r2SCAN+rVV10 gives NaTlBeF4 in P21/m an energy above hull (E_hull) of 14 meV/atom, a cohesive energy of the solid of 4.51 eV/atom, a calculated density of 5.43 g/cm3 and a formation energy per atom including spin-orbit coupling of -2.923 eV/atom.
HSE06 hybrid DFT gives C24H56BiI9N4 in #2 (uniaxial [010] strain of +1.5%) (remark: doubtful: the cell may not be fully relaxed) a cell volume per atom of 14.0 Å3/atom. In the lab, unstrained C24H56BiI9N4 (P-1) shows a volume of 12.49 Å³/atom (290 K, diffraction).
r2SCAN meta-GGA gives TbIrSi in #62 a reflectance at 450 nm of 41 %, a reflectance at 550 nm of 41 %, a reflectance at 633 nm of 42 % and a reflectance at 650 nm of 43 %.
r2SCAN meta-GGA gives Ti4AuInN2 in #187 an energy below which phonons contribute half of the electrical resistivity at 77 K of 10 meV.